Computed values

crystal & space group & theory & result & lab value \\
\hline
potassium yttrium neptunium oxide (K2YNpO6) & Fm-3m & DFT-HSE06 & theoretical smallest direct gap 3.10 eV; bandgap calculated with spin–orbit coupling (SOC) 2.75 eV; theoretical Eg^dir (with SOC) 2.78 eV & - \\
olivine-type SnMg2Se4 & - & DFT-HSE06 & theoretical smallest direct gap 2.37 eV & - \\
Ge4SeS3 & P-1 & DFT-HSE06 & theoretical smallest direct gap 1.63 eV; bandgap calculated with spin–orbit coupling (SOC) 1.62 eV & - \\
copper palladium oxide (CuPd3O4) & Pmna & DFT-HSE06 & theoretical smallest direct gap 1.81 eV; bandgap calculated with spin–orbit coupling (SOC) 1.68 eV & - \\
thallium calcium copper chloride (Tl2CaCuCl6) & P4/mmm & DFT-HSE06 & theoretical smallest direct gap 1.48 eV & - \\
AlBaNaTeO6 & F-43m & DFT-HSE06 & theoretical smallest direct gap 2.64 eV & - \\
barium uranium sulfide (Ba4US6) & R-3c & DFT-HSE06 & theoretical smallest direct gap 2.78 eV & - \\
BeNaBO3 & P-1 & DFT-HSE06 & theoretical smallest direct gap 6.73 eV; bandgap calculated with spin–orbit coupling (SOC) 6.65 eV & - \\
CdAg2P2S6 & C2/c & DFT-HSE06 & theoretical smallest direct gap 2.92 eV; bandgap calculated with spin–orbit coupling (SOC) 2.91 eV & band gap = 2.49 eV (298 K, diffuse reflectance) \\
SiSe2 & I-42d & DFT-HSE06 & theoretical smallest direct gap 3.53 eV; bandgap calculated with spin–orbit coupling (SOC) 3.37 eV; mass per unit volume 3.87 g/cm^3; decomposition energy ΔEd (compound minus competing phases) 39 meV atom⁻¹ & SiSe2 (Ibam): density = 3.65 g/cm³; SiSe2 (phase not stated): band gap = 2.4 eV \\
cesium silver chloride (Cs2AgCl3) & Pnma & DFT-HSE06 & theoretical smallest direct gap 4.56 eV; bandgap calculated with spin–orbit coupling (SOC) 4.51 eV & - \\
RuSbAs & P2/m & DFT-HSE06 & theoretical smallest direct gap 0.85 eV; bandgap calculated with spin–orbit coupling (SOC) 0.35 eV; theoretical Eg^dir (with SOC) 0.81 eV & - \\
lead dioxide & I4/m & DFT-HSE06 & theoretical smallest direct gap 1.53 eV; bandgap calculated with spin–orbit coupling (SOC) 1.38 eV; theoretical Eg^dir (with SOC) 1.54 eV & PbO2 (β, P42/mnm): optical gap = 1.7 eV \\
AgCd2InS4 & I-42m & r2SCAN+rVV10 & theoretical smallest direct gap 1.08 eV & - \\
SrCaMnP2O8 & P-1 & DFT-HSE06 & theoretical smallest direct gap 5.53 eV & - \\
UNa2B2O7 & C2/c & DFT-HSE06 & theoretical smallest direct gap 4.06 eV; bandgap calculated with spin–orbit coupling (SOC) 3.88 eV; theoretical Eg^dir (with SOC) 3.88 eV & - \\